Computed values

formula & symmetry & case & functional & remark & V/N [Å³ per atom] & experimental value \\
\hline
Ca4Ag5Sn3 & Cm & - & r2SCAN meta-GGA & - & 24.3 & - \\
hafnium diselenide & Pca2₁, no. 29 & - & GGA-PBEsol & - & 22.2 & - \\
RbInBiH & P3m1 & - & HSE06 hybrid DFT & - & 31.7 & - \\
Sc₂ZrNiCu₂Ga₃ & Amm2, no. 38 & - & PET-OMat-S (machine-learned potential) & doubtful: it relaxed to a cell whose proportions differ from the given one's by over 8% & 16.2 & - \\
NaMn₂PtAs & P4/nmm, no. 129 & - & r2SCAN meta-GGA & - & 18.0 & - \\
SrGe₃S₄ & Pm, no. 6 & - & r2SCAN meta-GGA & - & 22.4 & - \\
Ge3Si6C & Cm & +3% uniaxial strain along [001] & MACE-MPA-0 (machine-learned potential) & - & 19.3 & - \\
Zr6WSb2 & P-62m & - & OFR2 & - & 21.7 & - \\
Ni₁₂InSb₃ & P4/mmm, no. 123 & - & r2SCAN meta-GGA & - & 12.6 & - \\
lithium hydride & R3m, no. 160 & -1.5% biaxial strain parallel to (0001) & DFT-LDA & - & 7.5 & unstrained LiH (Fm-3m): volume 8.16 Å³/atom (diffraction) \\
Sr₃Se₂Te & P-3m1, no. 164 & - & GGA-PBEsol & - & 31.7 & - \\
In₂Al₅As₄P₃ & R3m, no. 160 & +0.5% biaxial strain parallel to (0001) & r2SCAN meta-GGA & - & 23.5 & - \\